Computed values

Co2HfMn [P4/mmm] / r2SCAN meta-GGA (remark: metallic, and in good metals electrons carry most of the heat) / bulk/shear modulus ratio 1.69 / speed of longitudinal sound waves 5.29 km s⁻¹ / v_t 3.04 km s⁻¹ / average acoustic velocity 3.38 km s⁻¹ / Θ_D 420 K / lower limit of lattice thermal conductivity 1.1 W m-1 K-1
AlCoGaIr [F-43m] / r2SCAN meta-GGA / occupation n_3d per Co atom 8.0 / E_F-referenced center of mass of the occupied Co 3d partial DOS -1.85 eV / occupation n_5d per Ir atom 8.2 / E_F-referenced center of mass of the occupied Ir 5d partial DOS -3.44 eV / occupation n_4s per Ga atom 1.0 / E_F-referenced center of mass of the occupied Ga 4s partial DOS -8.29 eV
Pd3TaZn2 [P4/mmm] / r2SCAN meta-GGA / orbital-resolved DOS at E_F for Ta 5d (eV⁻¹ per Ta atom) 1.00 / orbital-resolved DOS at E_F for Pd 4d (eV⁻¹ per Pd atom) 0.20 / orbital-resolved DOS at E_F for Zn 3d (eV⁻¹ per Zn atom) 0.005
AuLa [Pnma], (210) surface plane / r2SCAN meta-GGA / work function 2.94 eV
InSe2O5F [C2221], at 300 K / r2SCAN meta-GGA / phononic part of the thermal conductivity for heat flow along the crystallographic a axis 1.6 W m-1 K-1 / lattice thermal conductivity κ_l in the b direction 1.3 W m-1 K-1 / lattice thermal conductivity along [001] 1.5 W m-1 K-1
Br4FeKLi [I-4] / r²SCAN+U+rVV10 shifted to the HSE06 gap / n_∞ 1.69 / high-frequency dielectric constant 2.84 / refractive index at a wavelength of 589 nm 1.72 / long-wavelength birefringence 0.076 / 589 nm birefringence 0.084 / V-number 32
V2SiO5 [Fddd] / r²SCAN+U / slope of E_g versus pressure -6.6 meV/GPa / calculated band gap volume deformation potential 1.29 eV / calculated slope of the minimum direct gap vs. ln(V/V_0) 1.11 eV / d(log moment)/d(log volume) 0.29 / modulus of hydrostatic compression 196 GPa
AlCrF6Ga [C2] / r²SCAN+U / paramagnetic Curie–Weiss temperature 0.42 K
AsCaSc [I4/mmm] / r2SCAN meta-GGA / saturation magnetization 0.12 T / spin polarization at the Fermi level 48 %
BiTe2Br4 [P-1], (01-1) surface, ending in 2 Br over TeBr2 / r²SCAN+rVV10 / mean in-plane tensile surface stress 0.2 N/m
AlO4W [Cmmm], at 300 K / r²SCAN+U / third- to second-order force ratio F_3/F_2 in percent at classical thermal displacements 13 / four-phonon scattering as a percentage of all scattering of heat-carrying phonons 4 / percentage contribution of tunneling to thermal conductivity 2
HfPtS6Zr [P3m1], +1.5% biaxial strain in the (0001) plane / HSE06+D3(BJ) / min. optical phonon freq. at Γ (imag. as negative) 29.15 cm^-1
Al15La3O37Zr5 [Cc] / DFT (PBEsol) (remark: doubtful: the cell isn't fully relaxed) / m_e* 3.50 m0
Pd2IrSe6 [C2/m] / r²SCAN+rVV10 / compression modulus 66 GPa
Zn3BeSe4 [P-43m], Li on Be's site / DD-RSH-CAM (remark: further charges may be stable) / donor level (+/0) above E_v 0.12 eV / donor level (+/0) below E_c 3.48 eV / acceptor level (0/−) above E_v 0.19 eV / acceptor level (0/−) below E_c 3.41 eV
B5Na3O10Sr [P-1] / r2SCAN meta-GGA / density-of-states mass of conduction electrons 0.57 m0 / effective conduction band density of states (300 K) 1.1e+19 per cm³ / CB1–CB2 separation 1.55 eV / hole effective mass m_h* 12 m0 / hole DOS mass m_dh 11 m0 / valence-band effective DOS at room temperature 8.8e+20 per cm³
PtSiY2 [Amm2] / DFT (PBEsol) / volume per atom 21.6 Å³ per atom
O7SbY3 [P-1] / r2SCAN meta-GGA / F_vib including zero-point energy at 50 K 65 meV per atom / F_vib including zero-point energy at 100 K 63 meV per atom / F_vib including zero-point energy at 200 K 55 meV per atom / F_vib including zero-point energy at 298 K 38 meV per atom / F_vib including zero-point energy at 600 K -48 meV per atom / F_vib including zero-point energy at 1000 K -218 meV per atom
In2Ir2Mg3 [R-3m] / r2SCAN meta-GGA / volume per atom 18.7 Å³ per atom
MgHgZn2S4 [I-42m] / r2SCAN meta-GGA / lattice contribution to the thermal conductivity along a at room temperature (Boltzmann transport, r2SCAN functional) 3.96 W m-1 K-1 / lattice thermal conductivity along the b axis at room temperature (BTE, r2SCAN) 3.96 W m-1 K-1 / r2SCAN BTE lattice thermal conductivity along c at room temperature 2.69 W m-1 K-1 / r2SCAN BTE mean free path Λ_50 at 50% thermal conductivity accumulation at room temperature 65.3 nm / average lattice thermal conductivity κ_L at room temperature without isotope scattering (Boltzmann transport equation, r2SCAN) 3.61 W m-1 K-1 / relative weight of four-phonon processes in the scattering of heat-conducting phonons at room temperature (r2SCAN Boltzmann transport) 26.1 %
CaFe2NP [Cmcm] / r2SCAN meta-GGA / volume per atom 13.3 Å³ per atom
YScSe3 [C2/m] / r²SCAN+rVV10 / m_e* 0.44 m0
FSY [Pnma], -1% biaxial strain in the (001) plane / PET-MAD-S 1.6 (machine-learned potential) / volume per atom 20.2 Å³ per atom [observed: unstrained FSY (P63/mmc): volume 19.75 Å³/atom (diffraction)]
anorpiment (As2S3) / r²SCAN+rVV10 / elastic stiffness C44 8.1 GPa / elastic stiffness C55 0.8 GPa / elastic stiffness C66 17.3 GPa / elastic stiffness C14 0.3 GPa / elastic stiffness C15 1.5 GPa / elastic stiffness C16 -0.4 GPa
Cr(110) bonded to Zr-ended CaZrO3(010) (orthorhombic perovskite structure) / r²SCAN+rVV10 (remark: this method failed a lab check: a work of adhesion's change between two substrates) / work of separation 1.96 J m-2 / effective work of adhesion min(W_sep, 2γ_metal) 1.96 J m-2 / Young's contact angle 112 deg
CaCo2Pb2Sc [P-3m1] / DFT (PBEsol) / min. optical phonon freq. at Γ (imag. as negative) 79.51 cm^-1
Ca4N8Ta3Zr [R-3m] / r2SCAN meta-GGA / colour parameter L* 48 / CIELAB a* 4 / CIELAB b* -14 / CIELAB chroma C* 15
Hf3Te2 [I4/mmm] / r2SCAN meta-GGA / ħω_p,a 3.6 eV / Drude plasma energy ħω_p in the c direction 0.91 eV
BaCdO2 [P4/nmm] / PET-OMat-S (machine-learned potential) / volume per atom 18.7 Å³ per atom [observed: BaCdO2 (Pnma): volume 16.86 Å³/atom (diffraction)]
O8SrTi4 [P-1], (011) surface plane, outermost layer a half layer of O, subsurface a half layer of O and Ti, from the bulk band edges / r²SCAN+U / surface ionization energy 5.18 eV
Ba2Cu2La2O11Ti2 [P4/mmm] / r2SCAN meta-GGA / elastic stiffness C11 296 GPa / elastic stiffness C12 115 GPa / elastic stiffness C13 85.4 GPa / elastic stiffness C33 193 GPa / elastic stiffness C44 71.4 GPa / elastic stiffness C66 110 GPa
WSn2S3Te2Se [Cm] / MS0 (remark: doubtful: it includes the strain energy of another functional's geometry) / formation energy from the elements -0.16 eV/atom